Y₄CaS₇ (Cm) / r2SCAN meta-GGA / mean on site force constant (Ca) 100 N/m / mean on site force constant (Y) 128 N/m / mean on site force constant (S) 106 N/m
t-AlF₃ / G0W0 from r²SCAN / calculated least direct gap by G0W0 with spin-orbit coupling 13.30 eV / calculated excess of the least direct gap over the band gap by G0W0 with spin-orbit coupling 0.00 eV
Ni₃Ag₃TeO₈ (C2/m) / r²SCAN+U / mean Bader charge (Ag) 0.60 e / mean Bader charge (Ni) 1.36 e / mean Bader charge (Te) 3.34 e / mean Bader charge (O) -1.15 e
GaTi₂N MAX phase, C-for-N substitution, x_C = 25% / r2SCAN meta-GGA / lattice constant a 3.018 Å / lattice constant c 13.26 Å / mean distance from the doped site to its 6 nearest neighbours 2.091 Å / change in volume per atom 1.460 %
Tm3B5O12 (Pmna), C on O's site, site 4g at 0.25 0.34 0.25, in the growth that favours it most / r²SCAN with HSE06 band edges (remark: further charges may be stable) / formation energy with Fermi level at valence band top (charge +1) 2.61 eV / formation energy with Fermi level at valence band top (charge 0) 5.25 eV / formation energy with Fermi level at valence band top (charge -1) 7.96 eV
Sb₂Te₃(0001) (R3̄m) covered by Mg₂Si(111) (Fm3̄m) / r²SCAN+rVV10 / work of separation 0.622 J/m² / shortest distance across 2.92 Å / interface dipole -1.27 eV
NdTe (Fm3̄m) / r²SCAN+rVV10 / unscreened plasma energy of free electrons 5.82 eV / lowest plasmon 10.36 eV / plasmonic quality −ε1/ε2 at 633 nm 0.66 / sunlight absorbed by an opaque piece 42 % / daylight through a 10 nm film 79 % / mean interband ε2 from 800 to 2500 nm 1.6
IrVNb₂ (P4₂/mmc) / r2SCAN meta-GGA / width of hyperbolic range 0.00 eV / mean interband ε2 from 800 to 2500 nm 65
PbBa₄TeSe₄ (I4/m), at the lattice parameters of Sr₄PbTeSe₄ / r2SCAN meta-GGA / mean distance to the nearest neighbour 3.120 Å / mean distance from the Ba site to its 6 nearest neighbours 3.186 Å
bixbyite In2O3 (Ia-3), C on O's site next to Hf on In's site / r2SCAN meta-GGA (remark: C_O–Hf_In(+7) may not be converged) / metastable transition level above valence band (+7/+6) 0.42 eV
Au₄V (I4/m) / LDA (VWN) (remark: not the ground state) / density of states within about 0.2 eV of the Fermi level 1.003 states/eV per atom / spin polarisation near the Fermi level 73.45 % / largest spin moment on one atom 1.698 μB [experimental value: ordered moment = 1 μB (for V, pulsed-field magnetization)]
Au₃YLa₂O₆ (C2/m) / SevenNet-l3i5 (machine-learned potential) / lowest optical phonon at the zone centre (negative if imaginary) 46.28 cm⁻¹
CoC₄N₂H₄Cl₂ (Cmmm) / r²SCAN+rVV10 / electrons per atom (filled shells, H 1s) 0.6 / band centre from the valence band top (filled shells, H 1s) -6.48 eV / electrons per atom (filled shells, Cl 3p) 5.6 / band centre from the valence band top (filled shells, Cl 3p) -2.48 eV
HfAg₂F₆ (P6̄2m) / r2SCAN meta-GGA / mean phonon frequency (Ag) 86 cm-1 / mean phonon frequency (Hf) 166 cm-1 / mean phonon frequency (F) 307 cm-1
Sr4GeP4 (P42/nmc) / r²SCAN+rVV10 and r²SCAN / mean longitudinal polar phonon 32 meV
DyPo (R-3m), +2.4% biaxial strain in the (11-20) plane / DFT (PBEsol) / density of states within about 0.4 eV of the Fermi level 2.542 states/eV per atom / largest spin moment on one atom 4.428 μB / energy relative to the unstrained cell 8.892 meV/atom / mean in-plane stress, positive in tension 1.807 GPa
V₂Mg₂O₇ (P1̄), native O interstitial / HSE06 hybrid DFT / transition level above valence band (+2/+1) 1.28 eV / transition level below conduction band (+2/+1) 3.19 eV / transition level above valence band (+1/0) 1.64 eV / transition level below conduction band (+1/0) 2.82 eV / transition level above valence band (0/-2) 2.94 eV / transition level below conduction band (0/-2) 1.53 eV
Cs₂KPb₃PoC₂O₆F₃ (P3m1) / HSE06 hybrid DFT / calculated least direct gap 1.65 eV
IrRh (R3̄m) / r2SCAN meta-GGA / formation energy -0.03 eV/atom
Ga₃CuP₂Se₂(001) surface (P4̄m2), a half layer of Cu termination above Se / r2SCAN meta-GGA / tensile surface stress averaged over directions -0.2 N/m
C₈H₁₈Cl₂N₂O₂Zn (P1̄) / r²SCAN+rVV10 / elastic constant (C44) 9.9 GPa / elastic constant (C55) 5.4 GPa / elastic constant (C66) 4.5 GPa / elastic constant (C14) -3.4 GPa / elastic constant (C15) 1.2 GPa / elastic constant (C16) -2.0 GPa
HfTa₄VC₆ (P3̄m1) / DFT (PBEsol) / volume 10.8 Å³/atom
TaBaF₇ (Pa3̄), Ti-for-Ta substitution / r²SCAN with HSE06 band edges (remark: further charges may be stable) / zero phonon line (electron capture at charge 0) 5.71 eV / relaxation energy (electron capture at charge 0) 2.43 eV / mean phonon energy (electron capture at charge 0) 54 meV / lower bound on the Huang Rhys factor (electron capture at charge 0) 45.1 / classical barrier to nonradiative capture (electron capture at charge 0) 1.10 eV / emission peak if radiative (electron capture at charge 0) 3.28 eV
CuInO₂(011̄2) (R3̄m) covered by SnO₂(100) (P4₂/mnm), lattice match 2 / r²SCAN+rVV10 with HSE06 band edges / valence offset (film less substrate) -2.42 eV / conduction offset (film less substrate) -1.25 eV
C₁₈H₁₂ClN₃O₃ (P1̄), under 2 GPa / rVV10 / calculated band gap 2.00 eV
Al₅N₃O₃ (Pmm2) / vdW-DF-cx / volume 11.4 Å³/atom
defect chalcopyrite In₂HgTe₄ (I4̄) / r²SCAN+rVV10 / mean phonon frequency (Hg) 60 cm-1 / mean phonon frequency (In) 115 cm-1 / mean phonon frequency (Te) 103 cm-1
ordered CdSe₀.₂₅Te₀.₇₅ (I4̄2m) / DFT-LDA / volume 31.6 Å³/atom
InHgTeI (P3m1) / r²SCAN+D3(BJ) / bulk modulus 19 GPa
MnNa₂O₂ (C2/c) / r²SCAN+U / bulk over shear modulus 2.07 / longitudinal sound speed 5.67 km/s / transverse sound speed 3.07 km/s / mean sound speed 3.43 km/s / Debye temperature 431 K / minimum lattice thermal conductivity 1.2 W/(m K)
PdLaPO (P4/nmm) / r2SCAN meta-GGA / unscreened plasma energy of free electrons 4.08 eV / least unscreened plasma energy over polarisations 0.46 eV / lowest plasmon 1.68 eV / width of clear window above plasmon 0.22 eV / sunlight absorbed by an opaque piece 57 % / daylight through a 10 nm film 53 %
Ir₃Fe₁₃ (P4/mmm) / r2SCAN meta-GGA / formation energy -0.13 eV/atom